At the r²SCAN level, La substituting for Ca in CaC6 (P63/mmc) (1 in 8) shows an a of 4.325 Å, a c lattice constant of 9.055 Å, an average bond length at the dopant site (12 nearest neighbors) of 2.754 Å and a change in cell volume per atom of 1.238 %.
According to r²SCAN, Sr on the Y site (14-fold site) in Y3ZrRh4 (P4/mmm) (1 out of 12) has an a of 3.353 Å, a c lattice constant of 13.92 Å, an average bond length at the dopant site (14 nearest neighbors) of 3.227 Å and a change in cell volume per atom of 0.775 %.
At the HSEsol level, CdI2-type TiTe2 shows an a of 3.735 Å and a c lattice constant of 6.496 Å. Experimentally, it has a = 3.777, c = 6.498 Å (CdI2 type, X-ray diffraction).
According to HSE06, Cd3Hg2Zn3S8 (P3m1) ((0001)-plane biaxial strain: -1%) has an a of 3.996 Å, a c lattice constant of 26.83 Å, a volumetric mass density of 5.330 g cm⁻³, an average nearest-neighbour interatomic distance of 2.439 Å, a shortest center-to-vertex distance in the Cd coordination polyhedron of 2.506 Å and a longest Cd–neighbour distance in the first coordination sphere of 2.536 Å.
At the r²SCAN level, Zr6ZnSb2 (P-62m) shows an a of 7.700 Å, a c lattice constant of 3.851 Å, a volumetric mass density of 7.191 g cm⁻³, an average nearest-neighbour interatomic distance of 2.866 Å, a shortest center-to-vertex distance in the Zr coordination polyhedron of 2.688 Å and a longest Zr–neighbour distance in the first coordination sphere of 3.327 Å.
According to rev-vdW-DF2, A15 Ti3Ir has an a of 4.981 Å. In the lab, Ti3Ir (Pm-3n) shows a = 5.012 Å (experimental value quoted from ICSD 641115).
According to r²SCAN, Sr2HfSnO6 (P21/c) has an a of 5.746 Å, a b of 5.762 Å and a c lattice constant of 9.949 Å.
At the HSE06+D3 level, rhombohedral Bi2Te3 (R-3m) (+1.6% uniaxial strain along [0001]) shows an a of 4.368 Å, a c lattice constant of 31.67 Å, a volumetric mass density of 7.624 g cm⁻³, an average nearest-neighbour interatomic distance of 3.085 Å, a shortest center-to-vertex distance in the Te coordination polyhedron of 3.045 Å and a longest Te–neighbour distance in the first coordination sphere of 3.247 Å. In the lab, unstrained Bi2Te3 (rhombohedral, R-3m) shows a = 4.38, c = 30.5 Å and a density of 7.7 g/cm³ (293 K).
According to r²SCAN, β-MoB ((100)-plane biaxial strain: +0.5%) has an a of 3.135 Å, a b of 8.538 Å, a c lattice constant of 3.099 Å, a volumetric mass density of 8.550 g cm⁻³, an average nearest-neighbour interatomic distance of 2.087 Å and a shortest center-to-vertex distance in the B coordination polyhedron of 1.854 Å. In the lab, MoB (Cmcm) shows a = 3.142, b = 8.496, c = 3.072 Å (on the paper's own axes). In the lab, unstrained MoB (β, Cmcm) shows a density of 8.4 g/cm³.
According to r²SCAN, TlSbSe2 (P1) has an a of 4.127 Å, a b of 9.216 Å and a c lattice constant of 12.97 Å.
At the LDA level, thortveitite-type Mn2P2O7 (C2/m) shows an a of 6.525 Å, a b of 8.382 Å, a c lattice constant of 4.503 Å and a unit-cell angle β of 102.66 degrees. Experiment gives it a = 6.62, b = 8.578, c = 4.538 Å (powder, 296 K, X-ray diffraction, on the paper's own axes).
According to r²SCAN, Mo2CrRuN4 (P3m1) has an a of 2.812 Å, a c lattice constant of 11.11 Å, a volumetric mass density of 8.751 g cm⁻³ and an average nearest-neighbour interatomic distance of 2.090 Å.
At the r²SCAN level, Ag on the Pt site in Mo5RuPtAl (Pmm2) (1 out of 4) shows an a of 4.921 Å, a b of 4.955 Å, a c lattice constant of 4.969 Å, an average bond length at the dopant site (12 nearest neighbors) of 2.804 Å and a change in cell volume per atom of 0.296 %.
According to r²SCAN, SrAu2ZnGa (I-4m2) has an a of 4.375 Å and a c lattice constant of 11.27 Å.
According to HSE06, Rb2MgMnF6 (P4/mmm) ((001)-plane biaxial strain: +1.5%) (remark: not the ground state) has an a of 5.981 Å, a c lattice constant of 4.138 Å, a volumetric mass density of 4.085 g cm⁻³, an average nearest-neighbour interatomic distance of 2.233 Å, a shortest center-to-vertex distance in the Mn coordination polyhedron of 2.069 Å and a longest Mn–neighbour distance in the first coordination sphere of 2.188 Å.
According to r2SCAN+rVV10, GeSc2Te4 (R-3m) ((0001)-plane biaxial strain: +0.5%) has an a of 4.172 Å, a c lattice constant of 40.79 Å, a volumetric mass density of 5.452 g cm⁻³, an average nearest-neighbour interatomic distance of 2.892 Å, a shortest center-to-vertex distance in the Te coordination polyhedron of 2.836 Å and a longest Te–neighbour distance in the first coordination sphere of 3.072 Å.
According to r²SCAN, IrGe2 (Fm-3m) has an a of 5.919 Å, a volumetric mass density of 10.81 g cm⁻³, an average nearest-neighbour interatomic distance of 2.563 Å and a minimum nearest-neighbour distance for Ir of 2.563 Å.
At the r2SCANh level, Hg3AsS4Br (P63mc) shows an a of 7.487 Å and a c lattice constant of 9.644 Å. Experimentally, Hg3AsS4Br (P63mc) has a = 7.437, c = 9.347 Å (single crystal, 293 K, single-crystal X-ray diffraction).
According to r²SCAN, LaSc2Ni (P4/mmm) has an a of 3.257 Å, a c lattice constant of 8.609 Å, a volumetric mass density of 5.228 g cm⁻³ and an average nearest-neighbour interatomic distance of 2.868 Å.
According to r²SCAN, MnGe (P213) has an a of 4.800 Å, a volumetric mass density of 7.663 g cm⁻³ and an average nearest-neighbour interatomic distance of 2.457 Å. Measurements on it find a = 4.795 Å (B20 (FeSi type), X-ray powder diffraction).
At the r²SCAN level, MoRu2Ni2 (I4mm) shows an a of 2.623 Å, a c lattice constant of 18.52 Å, a volumetric mass density of 10.83 g cm⁻³, an average nearest-neighbour interatomic distance of 2.578 Å, a shortest center-to-vertex distance in the Ru coordination polyhedron of 2.555 Å and a longest Ru–neighbour distance in the first coordination sphere of 2.747 Å.
According to r²SCAN, Ga on the Si site in GeSiN2O (Cc) (with 16.7% gallium) has an a of 9.231 Å, a b of 5.666 Å, a c lattice constant of 5.034 Å, an average bond length at the dopant site (4 nearest neighbors) of 1.871 Å and a change in cell volume per atom of 2.766 %.
At the vdW-DF-cx level, PbB4O7 (Pmn21) shows an a of 10.851 Å, a b of 4.461 Å and a c lattice constant of 4.253 Å. Experimentally, PbB4O7 (Pmn21) has a = 10.86, b = 4.463, c = 4.251 Å (293 K, diffraction, on the paper's own axes).
According to r²SCAN, YAgSn2S4 (P2/m) (+1% uniaxial strain parallel to [001]) has an a of 6.821 Å, a b of 4.011 Å, a c lattice constant of 7.182 Å, a volumetric mass density of 5.035 g cm⁻³, an average nearest-neighbour interatomic distance of 2.807 Å and a shortest center-to-vertex distance in the Y coordination polyhedron of 2.764 Å.
According to HSE06, In2HfSiO7 (Cm) (+1.6% uniaxial strain parallel to [001]) has an a of 6.566 Å, a b of 8.777 Å, a c lattice constant of 5.302 Å, a volumetric mass density of 6.078 g cm⁻³, an average nearest-neighbour interatomic distance of 1.829 Å and a shortest center-to-vertex distance in the In coordination polyhedron of 2.042 Å.
At the r²SCAN level, PtAu4 (I4/m) shows an a of 6.437 Å, a c lattice constant of 4.107 Å, a volumetric mass density of 19.19 g cm⁻³, an average nearest-neighbour interatomic distance of 2.869 Å, a shortest center-to-vertex distance in the Pt coordination polyhedron of 2.875 Å and a longest Pt–neighbour distance in the first coordination sphere of 2.886 Å.
According to r²SCAN, Mg3ZnO4 (P3m1) (-2% uniaxial strain parallel to [0001]) has an a of 3.257 Å, a c lattice constant of 10.20 Å, a volumetric mass density of 3.583 g cm⁻³, an average nearest-neighbour interatomic distance of 1.963 Å, a shortest center-to-vertex distance in the O coordination polyhedron of 1.956 Å and a longest O–neighbour distance in the first coordination sphere of 1.980 Å.
At the B3LYP level, B11 TiAg (P4/nmm) shows an a of 2.942 Å and a c lattice constant of 8.304 Å. When it is measured, a = 4.11 Å (tP4).
At the r²SCAN level, H2MnOCl2 (Pnma) shows an a of 9.013 Å, a b of 3.688 Å and a c lattice constant of 11.51 Å. Measurements on it find a = 9.034, b = 3.688, c = 11.539 Å (298 K, diffraction, on the paper's own axes).
At the r2SCAN+D3(BJ) level, Pt2Se3 (R-3m) (-2% biaxial strain in the (0001) plane) shows an a of 3.664 Å, a c lattice constant of 51.51 Å, a volumetric mass density of 10.43 g cm⁻³, an average nearest-neighbour interatomic distance of 2.468 Å, a shortest center-to-vertex distance in the Se coordination polyhedron of 2.422 Å and a longest Se–neighbour distance in the first coordination sphere of 2.502 Å.
According to r²SCAN, Zn3V2O8 (P-1) has an a of 5.247 Å, a b of 5.276 Å, a c lattice constant of 6.722 Å, a volumetric mass density of 4.425 g cm⁻³, an average nearest-neighbour interatomic distance of 1.767 Å and a shortest center-to-vertex distance in the V coordination polyhedron of 1.665 Å. In experiments on Zn3V2O8 (Cmce), the density is 5000 kg/m³.
According to r²SCAN, MgAlIn2 (I-4m2) (-3% biaxial strain in the (001) plane) has an a of 4.236 Å, a c lattice constant of 9.680 Å, a volumetric mass density of 5.371 g cm⁻³, an average nearest-neighbour interatomic distance of 2.995 Å, a shortest center-to-vertex distance in the Mg coordination polyhedron of 2.995 Å and a longest Mg–neighbour distance in the first coordination sphere of 3.216 Å.